At the GGA-PBEsol level, tetragonal Rh₄W in I4/m (constrained to the CrRh₄ lattice) (remark: without LO-TO splitting) shows a top zone-centre optical mode of 256 1/cm. In the lab, CaRbH3 (Pm-3m) shows a volume of 18.80 Å³/atom (diffraction). At the MS-PBEl level, cubic perovskite CaRbH₃ shows an average volume per atom of 19.6 A^3/atom. According to r2SCAN+SOC, RaMoF6 in R-3m has a largest atomic spin magnetic moment of 1.697 μB and a highest atom-resolved orbital moment mL in absolute value of 0.137 μB. At the r2SCAN meta-GGA level, trigonal Al₃NP₂ in P3m1 (under an applied pressure of 10 GPa) shows a lowest zone-center optical phonon frequency (negative if imaginary) of 83.93 1/cm. According to r2SCAN with HSE06 band edges, Hf vacancy in HfZrO4 in Cmmm (in the growth that favours it most) has an energy of defect formation with the Fermi level at the gap centre of 2.50 eV. At the r2SCAN meta-GGA level, CaYRh2 in P4/mmm shows a Vzz(Rh) of -0.04 ×10²¹ V/m² and an electric field gradient asymmetry η at the rhodium nucleus of 0.00. At the HSE06 hybrid DFT level, tetragonal TiPb₂O₄ in I4/mmm shows a computed smallest direct gap of 2.693 eV. At the r2SCAN meta-GGA level, tetragonal RuCoLa₂Si₂ in P4̄m2 shows a Vzz(La) of 1.23 ×10²¹ V/m², an electric field gradient asymmetry η at the lanthanum nucleus of 0.20, a magnitude of e²qQ/h at the La site of 6.14 MHz, a highest nuclear quadrupole resonance frequency of lanthanum of 1.31 MHz, a Vzz(Co) of -5.26 ×10²¹ V/m² and an electric field gradient asymmetry η at the cobalt nucleus of 0.00. According to HSE06 + spin-orbit coupling, SnGeTe2 in Pnma has an intrinsic carrier concentration at room temperature of 2.7e+15 cm^-3, an intrinsic carrier concentration at 600 K of 7e+17 cm^-3 and an intrinsic carrier concentration at 900 K of 6e+18 cm^-3. According to r2SCAN meta-GGA, monoclinic BiIn₄Ag in C2/m has an interband ε2 at 3 eV of 8.8 and an interband ε2 at 5 eV of 2.3. At the HSE06 + spin-orbit coupling level, n-type carriers in CsCl-type ZnZr shows a Seebeck coefficient at 600 K and a carrier concentration of 1e+18 cm⁻³ of 34 μV K⁻¹, a Seebeck coefficient at 600 K and a carrier concentration of 1e+19 cm⁻³ of 33 μV K⁻¹, a Seebeck coefficient at 600 K and a carrier concentration of 1e+20 cm⁻³ of 25 μV K⁻¹ and a Seebeck coefficient at 600 K and a carrier concentration of 1e+21 cm⁻³ of -57 μV K⁻¹. According to r2SCAN+rVV10, iridium(111) bonded to strontium molybdate (112) (remark: this method failed a lab check: a work of adhesion's change between two substrates) has a separation work of 0.770 J/m², a work of adhesion (capped at twice the metal surface energy) of 0.771 J/m² and an equilibrium contact angle of 137 degrees.